Computed values

We ran PBEsol on Ag2AlBS4 (I-4, No. 82) (-1.5% (001) biaxial strain) and found that its lowest ω_opt(Γ) (< 0 if imaginary) is 36.32 cm-1, its direction-averaged optical dielectric constant is 7.095, its static refractive index n(0) averaged over directions is 2.664 and its ne − no is -0.073.
When BaS2 (Immm, No. 71) is calculated with AM05, the lowest ω_opt(Γ) (< 0 if imaginary) is 93.60 cm-1.
When FePt4 (C2/m, No. 12) is calculated with rVV10+SOC, the DOS within ~0.4 eV of EF is 1.081 states/eV per atom, the largest single-site spin moment (m_max) is 2.814 Bohr magnetons and the maximum absolute local orbital moment is 0.048 Bohr magnetons.
When MnGe (P6/mmm, No. 191) (with the lattice vectors of MnSn) is calculated with r2SCAN+rVV10, the computed VBM–CBM gap is 0.00 eV. Measurements on unstrained MnGe (P213) find a band gap of 0 eV (a metal, no gap).
When the point defect Mg_La in La2SiO4Se (Pbcm, No. 57) (Wyckoff 4d, x = 0.38, y = 0.54, z = 0.25, most favourable chemical potentials for this defect) is calculated with r2SCAN with HSE06 band edges (remark: further charges may be stable), the formation energy at the VBM for charge state +1 is 0.76 eV, the formation energy at the VBM for charge state 0 is 1.33 eV and the formation energy at the VBM for charge state -1 is 2.13 eV.
We ran HSE06 with spin–orbit coupling on the InAs/AlSb heterojunction, coherently strained to (001)-oriented InAs0.8125Sb0.1875 and found that its barrier height for electrons going from InAs to AlSb is 1.471 eV, its barrier height for holes going from InAs to AlSb is -0.104 eV, its computed Eg(InAs) is 0.169 eV and its computed Eg(AlSb) is 1.536 eV. Measurements on the interface of AlSb with InAs find a conduction band offset of 1.35 eV (in size) and a valence band offset of 0.13 eV (AlSb's edge is the higher, (001) face).
We ran r2SCAN+rVV10 on Im-3m Ra(110) on Cc Cu2SnS3(010) and found that its shortest nearest-neighbour distance across the interface is 3.10 Å.
When Ca2Mg (P4/mmm, No. 123) is calculated with r²SCAN, the ħω_p is 4.34 eV, the rms band velocity at the Fermi level is 5.36 ×10⁵ m/s, the product of resistivity and mean free path is 15.0 ×10⁻¹⁶ Ω m², the minimum plasma frequency is 4.17 eV, the largest principal plasma frequency is 4.43 eV and the ρ0λ along the best axis is 14.9 ×10⁻¹⁶ Ω m².
We ran HSE06, as a correction to r2SCAN on the (10-1) surface plane of CaAl2O4 (P2_1, No. 4) (atoms: as cut, against: SiC) and found that its surface ionisation potential at the HSE06 level is 5.82 eV and its surface HSE06 electron affinity is -0.19 eV.
When the (010) surface of Sr4AlTaO8 (Cmmm) (ending in Sr2O2 over AlTaO4, from the bulk band edges) is calculated with r²SCAN, the surface EA is -0.07 eV.
When Sc5CoGa2 (Pbam, No. 55) is calculated with r²SCAN, the volume is 19.5 Å³/atom.
When Fe3Co2Si2 (P-4m2, No. 115) is calculated with r²SCAN, the net magnetization is 1.15 μ_B/atom.
We ran WC on LiZrRhGe (F-43m, No. 216) and found that its lowest ω_opt(Γ) (< 0 if imaginary) is 175.4 cm-1.
We ran r2SCAN+U+rVV10 shifted to the HSE06 gap on Cs2HgWCl6 (R-3m, No. 166) and found that its refractive index at 589 nm (E ⊥ c) is 1.84 and its RI at 589 nm (along c) is 1.81.
We ran r2SCAN+rVV10 on SrMn2Sb2 (P-3m1, No. 164) and found that its computed Eg (direct) is 1.24 eV and its computed band gap in the presence of spin-orbit coupling is 0.26 eV.
We ran r²SCAN on Hf3Nb/a-Al2O3 (remark: a learned potential made the glass; this method failed a lab check: effective work function on HfO₂) and found that its eWF is 3.66 eV.
We ran r2SCAN with spin–orbit coupling on n-type carriers in Cs2Pd3S4 (Fmmm, No. 69) and found that its Seebeck coefficient S at room temperature and doping concentration 1e+18 cm⁻³ is -676 uV/K, its Seebeck coefficient S at room temperature and doping concentration 1e+19 cm⁻³ is -479 uV/K, its Seebeck coefficient S at room temperature and doping concentration 1e+20 cm⁻³ is -285 uV/K and its Seebeck coefficient S at room temperature and doping concentration 1e+21 cm⁻³ is -106 uV/K.
We ran r²SCAN on AcPd2Al3 (P6/mmm, No. 191) and found that its Fermi-level DOS including spin-orbit effects is 0.41 per eV per atom.
We ran r2SCAN with spin–orbit coupling on Pt(NO3)2 (P2_1/c, No. 14) and found that its r2SCAN band gap with spin-orbit coupling is 2.21 eV.
We ran r2SCAN+rVV10 with HSE06 band edges on a phosphorene/PtSeTe van der Waals heterostructure (remark: this method failed a lab check: barrier for holes) and found that its barrier height for holes going from PtSeTe to phosphorene is 0.464 eV.
When n-type carriers in Sr2Mg2As3 (C2/m, No. 12) is calculated with r2SCAN with spin–orbit coupling (remark: The undoped crystal's own electrons and holes change the coefficient by 10 μV/K or more up to 10¹⁸ per cm³ at 600 K and up to 10¹⁹ at 900 K, and the second set's often at heavier doping and lower temperature too. Those values hang on the gap, and on giving electrons and holes the same relaxation time. r2SCAN usually makes a gap too narrow. HSE06 gives these bands a gap of 1.00 eV), the Seebeck coefficient S at room temperature and doping concentration 1e+18 cm⁻³ is -513 uV/K, the Seebeck coefficient S at room temperature and doping concentration 1e+19 cm⁻³ is -316 uV/K and the Seebeck coefficient S at room temperature and doping concentration 1e+20 cm⁻³ is -129 uV/K.
When Rb2Ni(SO4)2·6H2O Tutton salt is calculated with r2SCAN+U, the rigidity modulus is 10.6 GPa, the modulus of elasticity in tension is 28.3 GPa, the Poisson's ratio is 0.33, the volumetric mass density is 2.62 g/cc, the bulk modulus (K) is 28.2 GPa and the A^U is 0.81.
We ran PBEsol on Ti4CN3 (P-3m1, No. 164) and found that its bulk modulus B is 283 GPa.
We ran r²SCAN on BaMg3 (Fm-3m) and found that its enthalpy of formation is -0.01 eV per atom.